First-principles data

r2SCAN meta-GGA gives interstitial H in alpha-quartz SiO2 (P3221) a metastable transition level ε(+/0) measured from the VBM of 4.54 eV and a metastable transition level ε(0/-) measured from the VBM of 3.87 eV.
r2SCAN meta-GGA gives Nb5S2 (C2/c) a R(450 nm) of 56 %, a R(550 nm) of 57 %, a R(633 nm) of 58 % and a R(650 nm) of 58 %.
r2SCAN+rVV10 predicts that Cl₄GeNaTl (P2₁/m, #11) has a main component Vzz of the EFG tensor at Na of -0.84 ×10²¹ V/m², a Na-site field-gradient asymmetry parameter of 0.30, a magnitude of CQ(Na) of 2.10 MHz, a highest nuclear quadrupole resonance frequency of sodium of 1.07 MHz, a main component Vzz of the EFG tensor at Tl of -22.0 ×10²¹ V/m² and a Tl-site field-gradient asymmetry parameter of 0.30.
optB88-vdW predicts that Ag2ZnGa (I-4m2) has a volume per atom of 17 Å^3/atom.
r2SCAN meta-GGA gives B₃Ca₄NaO₉ (Ama2, #40) an electron polaron coupling constant α of 3.50, a polaronic binding energy of a conduction electron of 191 meV, an electron polaron effective mass of 1.2 m_0 and an effective longitudinal optical phonon frequency of 52 meV.
r2SCAN meta-GGA gives rubidium hexafluoroniobate (R-3, #148) a vibrational contribution to the free energy at 50 K of 47 meV/atom, a vibrational contribution to the free energy at 100 K of 42 meV/atom, a vibrational contribution to the free energy at 200 K of 23 meV/atom, a vibrational contribution to the free energy at 298 K of -6 meV/atom, a vibrational contribution to the free energy at 600 K of -132 meV/atom and a vibrational contribution to the free energy at 1000 K of -356 meV/atom.
HSE06 hybrid DFT predicts that CuNbSe₂ (P6₃mc, #186) has a theoretical direct gap Eg^dir of 1.45 eV, a theoretical fundamental gap including spin–orbit effects of 0.26 eV and a theoretical lowest direct energy gap with spin–orbit effects of 1.42 eV.
HSE06 hybrid DFT predicts that orthorhombic ZnGeN2 (Pna21) has a volume per atom of 11 Å^3/atom. When it is measured, the volume is 11.40 Å³/atom (diffraction).
r2SCAN meta-GGA gives AgInO₄Pt (Imma, #74) a 5p orbital population per In atom (occupied states) of 0.7, a centre of gravity of the occupied In 5p states with respect to the top of the valence band of -4.51 eV, a 2p orbital population per O atom (occupied states) of 4.9 and a centre of gravity of the occupied O 2p states with respect to the top of the valence band of -4.02 eV.
r2SCAN meta-GGA gives Na₂O₇TeU (Ama2, #40) a main component Vzz of the EFG tensor at U of 70.5 ×10²¹ V/m², a U-site field-gradient asymmetry parameter of 0.30, a main component Vzz of the EFG tensor at Te of 23.4 ×10²¹ V/m² and a Te-site field-gradient asymmetry parameter of 0.06.
r2SCAN+rVV10 with HSE06 band edges gives a F_{S} center in CsS₄SiSm (P2₁2₁2₁, #19) (lattice site 4a (0.05 0.51 0.09), growth environment most favourable for its incorporation) a formation energy in the +1 charge state with the Fermi level at the valence band maximum of -1.07 eV and a formation energy in the -1 charge state with the Fermi level at the valence band maximum of 4.62 eV.
r2SCAN meta-GGA gives CNi₃Sm₅ (P2₁/m, #11) (remark: 4f moments left out) a magnetization M of 0.0 μ_B/atom.
B1WC predicts that Na₂S₃SeSnZn (Cm, #8) has a theoretical min. direct gap of 2.185 eV.
r2SCAN meta-GGA predicts that Al₂MgMnRh₄ (P4/mmm, #123) has a volume per atom of 14 Å^3/atom.
r2SCAN meta-GGA gives F₆GaPbTl (P312, #149) a hole effective mass mh* in the (001) plane of 3.7 m_0 and a hole effective mass along c of 2.6 m_0.
r2SCAN meta-GGA gives Th3Si2 (P4/mbm) a bulk modulus K of 92 GPa.
r2SCAN meta-GGA gives Hf2Mn (P-3m1) a volume per atom of 19 Å^3/atom.
r2SCAN + spin-orbit coupling gives Bi3AsO7 (C2221) a valence-band spin splitting of 2 meV, a conduction-band spin splitting Δc of 5 meV and a spin-splitting strength α in the conduction band of 0.20 eV Å.
HSE06 hybrid DFT gives the (010) surface of SmMoO4F (P21/c) (ending in O over O, from the bulk band edges) (remark: 4f levels left out) a surface ionization potential (IP) of 9.9 eV.
r2SCAN+rVV10 predicts that amorphous 50Al₂O₃-38.7HfO₂-11.3Sc₂O₃ (mol%) (remark: a learned potential made the glass; this method failed its lab check; its conductivities tend to be low) has a kAF (T = 600 K) of 1.31 W m-1 K-1.
MACE-MPA-0 (machine-learned potential) gives Al₂CoFeMn₂ (I4/mmm, #139) a Hill shear modulus of 76.93 GPa, an E_VRH of 194.9 GPa, a maximum phonon frequency at Γ (simulation cell) of 334.7 cm-1, a ΔH_mix relative to FeCo₃Al₂ (P4/mmm) and FeMn₃Al₂ (P4/mmm) of 40.26 meV/atom, a Poisson's ratio (Hill) of 0.266 and a longitudinal sound velocity vl (polycrystalline) of 6.176 km s⁻¹.
HSE06 + spin-orbit coupling gives holes in the valence band of AlHfIrRu (F-43m, #216) a largest ratio of power factor to scattering time at 300 K of 3.9 ×10¹⁰ W/(m K² s), a largest ratio of power factor to scattering time at 600 K of 12 ×10¹⁰ W/(m K² s) and a largest ratio of power factor to scattering time at 900 K of 28 ×10¹⁰ W/(m K² s).
r2SCAN+rVV10 gives BF₃OPb (P2₁/c, #14) a NN B–O separation of 1.43 Å, a NN B–F separation of 1.44 Å and a NN Pb–F separation of 2.39 Å.
r2SCAN+rVV10 gives CaNi (P6₃/mmc, #194) a R(450 nm) of 49 %, a R(550 nm) of 42 %, a R(633 nm) of 43 % and a R(650 nm) of 45 %.
r2SCAN meta-GGA predicts that F₈KLi₂Pb (P-1, #2) has a net spin moment with SOC of 1.00 μB per formula unit.
r2SCAN meta-GGA predicts that zirconium silicon selenide (P4/nmm, #129) has an ωp of 2.0 eV, a Fermi-surface rms of the electron group velocity of 0.64 ×10⁶ m/s, a logarithmic average phonon frequency ω_log of 23 meV, a root-mean-square phonon energy ħω_2 weighted by electron–phonon coupling of 29 meV, an EPC constant λ × second moment of the phonon energy ⟨ω²⟩ of 67 meV² and a median phonon energy weighted by α²F(ω)/ω of 27 meV.
r2SCAN+U gives Au₂InNiO₆ (C2/c, #15) a ΔHf of -0.8 eV per atom.
r2SCAN meta-GGA gives TmP5 (P21/m) (at 600 K) a κL ∥ a (within one 100 nm grain) of 2.0 W m-1 K-1, an intragrain lattice thermal conductivity along b for a grain size of 100 nm of 3.0 W m-1 K-1 and a grain-interior phonon thermal conductivity parallel to c at 100 nm grain size of 2.4 W m-1 K-1.
r2SCAN meta-GGA gives Rh3Ga4 (R-3m) an unscreened Drude plasma energy of 5.33 eV, a minimum Drude plasma frequency over polarization directions of 4.21 eV, a lowest plasmon frequency of 18.95 eV, a localised surface plasmon Q factor (−ε1/ε2) for 633 nm light of 0.22, a solar absorptance αs (opaque) of 41 % and a visible transmittance T_vis at a film thickness of 10 nm of 28 %.
r2SCAN meta-GGA gives AcGaO₃ (Pm-3m, #221) a volume per atom of 12 Å^3/atom.
PET-OMAD-S (machine-learned potential) gives WC-type niobium nitride (pressure: 5 GPa) a bulk modulus K of 318 GPa. In the lab, NbN (hexagonal epsilon-NbN, P63/mmc) at ambient pressure shows a bulk modulus of 373.3 GPa (ceramic, 300 K, ultrasonic interferometry).
r2SCAN meta-GGA gives Ca₈In (I4/mmm, #139) a shear modulus of elasticity of 12.7 GPa, a Young's modulus of 31.6 GPa, a Poisson ratio of 0.24, a ρ of 2.10 g/cc, a bulk modulus of elasticity of 20.7 GPa and a Ranganathan–Ostoja-Starzewski anisotropy index of 2.2.